First-principles data

formula  space group  theory  result  experimental value
magnesium aluminum hydride (MgAl₂H₈)  C2/m, No. 12  derived from G0W0 with the Bethe-Salpeter equation (from r²SCAN)  calculated mismatch between the optical gap and 5.2 eV 0.18 eV  -
caesium oxide (Cs₂O)  P2₁/c, No. 14  DFT-r2SCAN  volume 31 Å³ per atom  Cs2O (R-3m): volume = 33.10 Å³/atom (diffraction)
NiO₆PbSr₃  R-3c, No. 167  DFT-r2SCAN  density 6.72 g/cm³; energy above competing phases 0 meV/atom; cohesive energy 4.93 eV/atom  -
Co3SnN  Pm-3m  DFT-r2SCAN  net moment 0.7 μB per atom  -